With DFT (PBE), we obtain for the (11-20) surface plane of In2Ga2AlAs5 (indium gallium aluminum arsenide) [R3m, rhombohedral] (8.4 Å thick layer) a surface energy of 0.5 J/m².
Calculations on the ordered Mg0.2Hg0.8S(100) surface [I-4m2, tetragonal] (4.1 Å thick layer) with PBE+D3 yield a surface electron affinity of 3.7 eV.
With DFT (PBEsol), we obtain for MoCoCu2 [P4mm] a phonon-limited resistivity at 300 K of 21 μΩ cm.
Calculations on Nb2N3 (niobium nitride) [Immm, orthorhombic] with r2SCAN meta-GGA yield a width of the hyperbolic range of photon energy of 0.98 eV, a chroma C* of 9, a lightness L* of 69, a redness a* of -2, a yellowness b* of -9 and a least plasma energy over polarisations of 1.11 eV.
Calculations on NaV2O5F [I2_12_12_1, orthorhombic] with r2SCAN meta-GGA yield a theoretical band gap of 1.9 eV.
With DFT-LDA, we obtain for the Li3PS2Se2(100) surface [P-42_1m, tetragonal] (12.3 Å thick layer) a surface electron affinity of 3.9 eV.
Calculations on cubic Rb2Se (under biaxial strain of -2.25% in the (001) plane) with revTPSS yield an electron effective mass of 0.33 electron masses.
Experiment gives Bi12SiO20 (I23) an electron mass of 14 m_e (photocarrier kinetic response). With r2SCAN meta-GGA, we obtain for Bi12SiO20 [I23, cubic] a density-of-states mass of the electrons of 2.26 mₑ, an electron mass in the lightest direction of 0.84 mₑ, an electron mass in the heaviest direction of 0.84 mₑ, an electrons' distance to the next band at their edge of 0.00 eV, a density-of-states mass of the holes of 2.97 mₑ and a hole mass in the lightest direction of 1.67 mₑ.
As measured, AgI (F-43m) has a density of 5.67 g/cm³ (miersite, calculated from X-ray cell). Calculations on AgI (silver iodide) [F-43m, cubic] with r2SCAN+D4 yield a density of 5.58 g/cm³.
Calculations on CrMnRuAl intermetallic [F-43m, cubic] with r2SCAN meta-GGA yield a magnetic moment of 0.0 μB per atom.
When CsMnCl3 (CsMnCl3 I (rhombohedral, 9-layer), R-3m) is measured, the density is 3.49 g/cm³ (X-ray density). Calculations on CsMnCl3 (cesium manganese chloride) [P6_3/mmc, hexagonal] with r2SCAN+U yield a density of 3.35 g/cm³ and an energy above competing phases of -26 meV/atom.
In experiments on unstrained LaVO3 (phase not stated), the ordered moment is 1.3 μB (for V, C-type antiferromagnetic phase, approximate). With DFT (PBEsol), we obtain for LaVO3 (lanthanum vanadium oxide) [R-3c, rhombohedral] (under +3% shear between [11-20] and [1-100]) a density of states within about 0.2 eV of the Fermi level of 0.527 states/eV per atom, a spin polarisation near the Fermi level of 91.99 %, a largest spin moment on one atom of 1.714 μB, an energy relative to the unstrained cell of 1.833 meV/atom and a shear stress of 1.953 GPa.
Experimentally, unstrained GaP (F-43m) has a volume of 20.24 Å³/atom (diffraction). Calculations on zinc-blende GaP [F-43m] (-3% biaxial strain in the (111) plane) with PBE+D3(BJ) yield a volume of 19 Å³ per atom.
Calculations on TiCrAs2 (titanium chromium arsenide) [P-3m1, trigonal] with r2SCAN meta-GGA yield a formation energy of -0.7 eV per atom.
Experiment gives ZnS (P63mc) a band gap of 3.91 eV (2H, 2 K, gap at Gamma). Calculations on hexagonal ZnS with r2SCAN+rVV10 yield a theoretical band gap of 2.8 eV.
Calculations on Sr3CdTa2O9 [P-3m1] with r2SCAN meta-GGA yield a hole mass in the heaviest direction of 0.91 mₑ, a holes' distance to the next band at their edge of 0.10 eV, an electrons' least distance to the next band, among the states near their edge of 0.20 eV and a holes' least distance to the next band, among the states near their edge of 0.00 eV.
Calculations on Sb2S2BrCl [Pmc2_1, orthorhombic] with a calculation of effective masses (r2SCAN on HSE06+D3's structure, without spin-orbit coupling) yield a hole mass in the lightest direction of 0.52 mₑ, a hole mass in the heaviest direction of 1.15 mₑ, a holes' distance to the next band at their edge of 0.57 eV, an electrons' least distance to the next band, among the states near their edge of 0.01 eV and a holes' least distance to the next band, among the states near their edge of 0.33 eV.
Calculations on TiMn6Ge6 (titanium manganese germanide) [P6/mmm, hexagonal] (double counting: fixed, kelvin: 600) with PBEsol+DMFT at 600 K with a fixed double counting yield a magnetic ions' share of the states at the poorer edge of the gap by DMFT, taken as 0 if there is no gap or a wide band sets it of 0.0 %.
Calculations on CaRu2As2 (calcium ruthenium arsenide) [I4/mmm, tetragonal] with PET-OMAD-S (machine-learned potential) yield a bulk modulus of 103 GPa.
Calculations on chalcopyrite MgGeAs2 with PET-OMAD-S+D3(BJ) (machine-learned potential) yield a mean lattice thermal conductivity at 300 K of 5.674 W/(m K), a lattice thermal conductivity across the c axis at 300 K of 5.760 W/(m K), a lattice thermal conductivity along the c axis at 300 K of 5.503 W/(m K) and a mean lattice thermal conductivity at 300 K with a single isotope of each element of 5.738 W/(m K).
With the RPA on formation and cohesion (on PBEsol's orbitals), we obtain for CsIO4 [I4_1/a, tetragonal] a cohesive energy by the RPA of 2.65 eV per atom.
With HSE06+D3, we obtain for LaBi2O4Cl [P4/mmm, tetragonal] a formation energy of -2.1 eV per atom.
With r2SCAN meta-GGA, we obtain for NaZnSb [Pnma] a theoretical band gap of 0.6 eV.
With r2SCAN+rVV10, we obtain for Na2MnTe2 (sodium manganese telluride) [Ibam, orthorhombic] a density of 4.12 g/cm³, an energy above competing phases of -32 meV/atom and a cohesive energy of 3.08 eV/atom.
Calculations on CsIO2F2 [Pca2_1, orthorhombic] with r2SCAN+rVV10 yield a static dielectric constant of 6.
Experimentally, Sn (I41/amd) at ambient pressure has a shear modulus of 17.2 GPa and a Young's modulus of 49.9 GPa (cast). Experimentally, Sn (cubic, Fd-3m) at ambient pressure has a C11 of 69 GPa (single crystal). Experimentally, Sn (gray tin (α), Fd-3m) at ambient pressure has a C44 of 36 GPa (single crystal). Experimentally, Sn (gray tin, Fd-3m) at ambient pressure has a C12 of 29.3 GPa. With DFT (PBEsol), we obtain for diamond cubic Sn (6 GPa) a density of states within about 0.2 eV of the Fermi level of 0.029 states/eV per atom, a shear modulus (Hill average) of 22.39 GPa, a Young's modulus (Hill average) of 60.65 GPa, an elastic constant C11 of 89.56 GPa, an elastic constant C12 of 59.31 GPa and an elastic constant C44 of 29.12 GPa.
Calculations on KYTe2 (potassium yttrium telluride) [R-3m, rhombohedral] with DFT-LDA yield a formation energy of -1.5 eV per atom.
Calculations on YbGa intermetallic [Pm-3m, cubic] with r2SCAN meta-GGA yield a magnetic moment of 0.0 μB per atom.
Calculations on Li2BaO2 (lithium barium oxide) [C2/m, monoclinic] with r2SCAN meta-GGA yield a density of 4.15 g/cm³ and a cohesive energy of 4.32 eV/atom.
Calculations on LiMg2MnH6 (lithium magnesium manganese hydride) [R-3, rhombohedral] (spin polarisation off) with r2SCAN meta-GGA yield a volume of 7 Å³ per atom.
Calculations on Li2(N3)Br [Ibam] with DFT (PBE) yield a theoretical band gap of 4.0 eV.
With WC, we obtain for the (001) surface plane of Fe2CoPt intermetallic [Cmcm, orthorhombic] (6.1 Å thick layer) a theoretical band gap of 0.0 eV.